Computed values

With r2SCAN meta-GGA, we obtain for Ta2CoAl3 [P63/mmc] a volume of 14.6 Å³ per atom.
Calculations on La4GeBiN [Cmcm] with r2SCAN+rVV10 yield a volume of 29.0 Å³ per atom.
Calculations on InAlO3 [P21/m] with DFT-LDA yield a volume of 12.2 Å³ per atom.
Calculations on anti-K2NiF4-type K4OBr2 with r2SCAN+rVV10 yield a volume of 30.4 Å³ per atom. As measured, K4OBr2 (I4/mmm) has a volume of 31.25 Å³/atom (diffraction).
With r2SCAN meta-GGA, we obtain for Ir4Sc11 [Fm-3m] a volume of 19.8 Å³ per atom. In the lab, it shows a volume of 19.83 Å³/atom (diffraction).
With r2SCAN meta-GGA, we obtain for HfZn2GeO6 [R3] a volume of 10.5 Å³ per atom.
Calculations on RhRuMnGe [F-43m] (-2% biaxial strain in the (001) plane) with DFT-LDA yield a volume of 12.8 Å³ per atom.
Calculations on V5Sb [Cmmm] with r2SCAN meta-GGA yield a volume of 14.5 Å³ per atom.
With r2SCAN meta-GGA, we obtain for ScTiN2 [C2/m] a volume of 10.3 Å³ per atom.
With DFT (PBEsol), we obtain for ScHgRbF6 [P312] a volume of 19.2 Å³ per atom.
Calculations on Y2Cr3O12 (yttrium chromate(VI)) [Pba2] with r2SCAN meta-GGA yield a volume of 15.2 Å³ per atom.
Calculations on C3H4FeO5 [Pc] with r2SCAN+U+rVV10 yield a volume of 9.9 Å³ per atom. Experimentally, C3H4FeO5 (Pc) has a volume of 10.41 Å³/atom (296 K, diffraction).
With HSE06 hybrid DFT, we obtain for CuAgBa2P2 [P-6m2] a volume of 25.0 Å³ per atom.
With r2SCAN meta-GGA, we obtain for RhRu4FeTi2B2 [P2/m] a volume of 12.4 Å³ per atom.
With r2SCAN-L, we obtain for Pd12W [Im-3] a volume of 15.9 Å³ per atom.
With rSCAN, we obtain for CuAu-I-type PdMn (+1% uniaxial strain along [001]) a volume of 14.9 Å³ per atom. In the lab, unstrained PdMn (P4/mmm) shows a volume of 14.84 Å³/atom (diffraction).
With r2SCAN meta-GGA, we obtain for Ga2Zn2Au3 [C2/m] a volume of 17.2 Å³ per atom.
Calculations on Cs2H2F3Cl [Fmm2] with r2SCAN meta-GGA yield a volume of 21.3 Å³ per atom.
With r2SCAN meta-GGA, we obtain for VCs6F12 [R-3] a volume of 28.3 Å³ per atom.
Calculations on FeCs3I4F [Cm] with r2SCAN+U yield a volume of 45.0 Å³ per atom.
With r2SCAN meta-GGA, we obtain for Ga4Au2YSr [Amm2] a volume of 20.0 Å³ per atom.
Calculations on NiCaCl6 [R-3] with r2SCAN meta-GGA yield a volume of 23.0 Å³ per atom.
Calculations on ordered Ag2CdSi0.5Ge0.5S4 [Pm] with PET-OMAD-S+D3(BJ) (machine-learned potential) yield a volume of 21.1 Å³ per atom.
With r2SCAN meta-GGA, we obtain for Mg3CuYS5 [P3m1] a volume of 18.9 Å³ per atom.